Simulation summary

Compound, Symmetry, System, experimental value, Theory, Result
Pb2TeS, "P4/mmm, #123", -, -, LDA, volume per atom 28.5 Å³/atom
gamma-TiAl, P4/mmm, -0.8% uniaxial strain along [110], -, PBEsol, average transverse strain 0.286 %
Rb4ICl3, "Pm-3m, #221", -, -, PBE, aggregate shear-wave velocity V_S 1.521 km/s; elastic-constant Debye temperature T_D 144.9 K
KSr2Cl5, I4/mcm, -, -, r²SCAN+rVV10, density ρ 3.04 g/cm^3; E_hull (compound itself excluded from the hull) 46 meV/atom; cohesive energy of the solid 4.16 eV per atom
FeSi-type RuSi, P213, -, -, LDA, volume per atom 12.8 Å³/atom
Ni3ZnC, Pm-3m, -, -, r2SCAN, bulk modulus B 214 GPa
GeSiC2, "P-6m2, #187", -, -, r²SCAN+D3(BJ), directionally averaged hole effective mass (harmonic mean) 0.540 mₑ
beta-H2CdO2, -, -, "H2CdO2 (P-3m1): band gap = 4.45 eV (nanostructure, 40 nm, optical absorption)", HSE06@PBE, computed electronic band gap 3.26 eV